composition & method & unit-cell volume \\
\hline
TaSe2 (2H, P63/mmc, 6 atoms per cell) & experiment & 129.6 Å³, or 21.60 Å³ per atom \\
ErGe2Ir (Immm, Z = 8, diffraction) & experiment & 589.7 Å³, or 18.43 Å³ per atom \\